Computed values

Formula	Symmetry	System	Theory	Mean atomic volume [Å³ per atom]	measured
rock-salt KH	-	-	PBE	23.2	volume 23.15 Å³/atom (diffraction)
As2O2S	P21212	-	r2SCAN+rVV10	18.7	-
LiYZnAl	F$\bar{4}$3m	-	r2SCAN	19.7	-
MoP$_2$	Cmc2$_1$	-	r2SCAN	14.8	-
cubic ZrC	-	-	PBE	13.0	volume 12.98 Å³/atom (298 K, diffraction)
Cs3ScCl6	I4/m	-	r2SCAN+rVV10	35.1	Cs3ScCl6 (Fm-3m): volume 34.44 Å³/atom (293 K, diffraction)
ScIr2Sb	I4/mmm	-	r2SCAN	16.6	-
HfNbCN	P3m1	-	LDA	11.0	-
Ca$_3$(CN$_2$)S$_2$	P$\bar{3}$m1	-	r2SCAN	19.0	-
GeSi3	P3m1	-	PBEsol	20.6	-
Hg3TaF6	P-31m	-	rev-vdW-DF2	17.4	-
B2 MgLa	Pm-3m	-2% uniaxial strain along [001]	r2SCAN	31.4	unstrained MgLa (Pm-3m): volume 31.17 Å³/atom (diffraction)
L12 ScAl3	Pm-3m	-	PBE	17.3	-
LiMn$_2$(PO$_4$)$_2$	P1	-	r2SCAN+U	10.7	-
BaTaPN$_4$	I$\bar{4}$	-	r2SCAN	17.7	-
Na$_2$ZrBr$_6$	P$\bar{3}$1m	-	r2SCAN	30.3	-